First-principles data

Crystal & Space group & Case & Method & Remark & Result & expt. \\
\hline
Cmcm Sr3Sn2O7(100) on Pa-3 RuS2(100) & - & - & r²SCAN+rVV10 & - & ideal work of separation 0.844 J/m²; shortest nearest-neighbor distance across the interface 2.85 Å; interfacial dipole energy -1.73 eV & - \\
In/Si(111) Schottky junction & - & - & DFT-r2SCAN & - & specific interface energy γ$_{i}$ 0.42 J/m² & - \\
triclinic beryllium vanadium oxide Be$_{2}$V$_{2}$O$_{7}$ & No. 2 & - & DFT-HSE06 & - & calculated direct gap E$_{g}$^dir 2.93 eV & - \\
PtZn2Si & I41/amd & - & r²SCANh & - & calculated direct gap E$_{g}$^dir 0.45 eV; theoretical density 5.82 g/cm3 & - \\
monoclinic potassium silver selenide KAg$_{3}$Se$_{2}$ & No. 12 & - & GW (G₀W₀@r²SCAN) & - & VBM quasiparticle weight Z 0.72; quasi-particle pole strength at the conduction band bottom 0.75 & - \\
orthorhombic strontium palladium oxide Sr$_{2}$PdO$_{3}$ & No. 71 & - & r²SCAN with spin–orbit coupling & - & energy separation of the spin-split valence bands 0.00 meV; spin-splitting coefficient α$_{VB}$ 0.00 eV Å; CB spin splitting 0.00 meV; linear spin-splitting coefficient of the conduction band 0.00 eV Å & - \\
pyrochlore holmium tin oxide & - & - & r²SCANh & - & theoretical density 8.19 g/cm3; decomposition energy ΔE$_{d}$ (compound minus competing phases) -60 meV per atom & - \\
tetragonal Ag$_{2}$HgSiTe$_{4}$ & No. 121 & - & the RPA on formation and cohesion (on r²SCAN's orbitals) & - & ΔE$_{f}$^RPA -0.11 eV per atom; atomisation energy per atom within the random phase approximation (RPA) 2.52 eV per atom & - \\
monoclinic Fe$_{2}$Pd$_{8}$Pt intermetallic & No. 12 & - & DFT-r2SCAN & - & maximum ρλ over the transport axes 17.8 ×10⁻¹⁶ Ω m²; spin polarization of the current 55 % & - \\
hexagonal magnesium niobium nitride MgNb$_{2}$N$_{3}$ & No. 193 & - & DFT-r2SCAN & - & calculated E$_{gap}$ 0.00 eV & - \\
tetragonal CoS (cobaltous sulfide) & No. 83 & - & DFT-r2SCAN & - & energy separation to the next valence band of the same spin 0.00 eV & - \\
Zn$_{3}$Cd/amorphous ZrO$_{2}$ stack & - & - & DFT-r2SCAN & a learned potential made the glass; this method failed a lab check: effective work function on HfO₂ & effective workfunction Φ$_{eff}$ 3.858 eV & - \\
RbBiO2 & C2/c & - & DFT-r2SCAN & - & hole effective mass in the Fröhlich model 2.1 m0; electron Fröhlich mass 0.94 m0 & - \\
Y3ZrSb4 & P2/c & - & r²SCAN+rVV10 & - & Y 4d PDOS per atom integrated over occupied states 2.1; Zr 4d PDOS per atom integrated over occupied states 2.9; band center ε_4d − E$_{F}$ of occupied Zr states -2.76 eV; Sb 5s PDOS per atom integrated over occupied states 1.5; band center ε_5s − E$_{F}$ of occupied Sb states -9.72 eV; Sb 5p PDOS per atom integrated over occupied states 3.9 & - \\
tetragonal V$_{3}$As$_{2}$O$_{9}$ & No. 100 & T = 600 K & r²SCAN+U+rVV10 & - & intragrain lattice thermal conductivity along a for a grain size of 100 nm 3.2 W/m·K; κ$_{L}$ ∥ b (within one 100 nm grain) 3.2 W/m·K; intragranular κ$_{lat}$ along the c axis (grain size 100 nm) 1.9 W/m·K & - \\
triclinic FeP$_{2}$TeO$_{8}$ & No. 2 & - & r²SCAN+U & - & magnetic moment 0.00 Bohr magnetons per atom & - \\
luberoite (Pt$_{5}$Se$_{4}$) & - & - & the learned potential PET-MAD, at its own relaxed structure and not DFT's & - & volume V after geometry optimisation with a machine-learned force field 18.85 Å3/atom; E$_{f}$ (MLIP energies, MLIP-relaxed geometries) -0.373 eV per atom; ML-potential decomposition energy (negative if stable, all structures relaxed with the same potential) -43 meV per atom & volume 18.35 Å³/atom (diffraction), formation enthalpy -265.4 kJ/mol (298 K) \\
monoclinic Y$_{4}$AuAsSe$_{2}$ & No. 10 & - & DFT-r2SCAN & - & volume per atom 24.7 Å3/atom & - \\
ScFeOs & Imma & - & DFT-r2SCAN & - & Im ε$_{inter}$ at ħω = 0.5 eV 39; Im ε$_{inter}$ at ħω = 0.75 eV 38; Im ε$_{inter}$ at ħω = 1 eV 41; Im ε$_{inter}$ at ħω = 1.25 eV 41; Im ε$_{inter}$ at ħω = 1.5 eV 36; Im ε$_{inter}$ at ħω = 2 eV 25 & - \\
rhombohedral cadmium tin fluoride CdSnF$_{6}$ & No. 148 & Nb on the Sn site (Nb$_{Sn}$) & r²SCAN with HSE06 band edges & further charges may be stable & ε(0/+1) − E$_{v}$ 5.32 eV & - \\
Sc5AlSe4 & I4/m & - & DFT-r2SCAN & - & volume per atom 20.9 Å3/atom & - \\
orthorhombic Ga$_{4}$NP$_{2}$Bi & No. 25 & - & DFT-r2SCAN & doubtful: the k-mesh, or the interpolation on it, may be too coarse & a-axis length 3.634 Å; unit-cell parameter b 3.912 Å; lattice parameter c 11.36 Å; average Bi-site bond length (4 nearest neighbors) 2.775 Å & - \\
SrMg4ZnIn2 & R-3m & - & DFT-r2SCAN & - & Sr-4d N(E$_{F}$) per eV per Sr atom 0.58; Zn-3d N(E$_{F}$) per eV per Zn atom 0.005; In-5s N(E$_{F}$) per eV per In atom 0.025; In-5p N(E$_{F}$) per eV per In atom 0.39 & - \\
δ′-strontium metasilicate & - & Sr vacancy defect (Vac$_{Sr}$), on the 4e position, fractional coordinates 0.22, 0.1, 0.13 & r²SCAN with HSE06 band edges & further charges may be stable & number of unpaired electrons (q = +2) 0.00; number of unpaired electrons (q = +1) 1; number of unpaired electrons (q = -1) 1; number of unpaired electrons (q = -2) 0.00 & - \\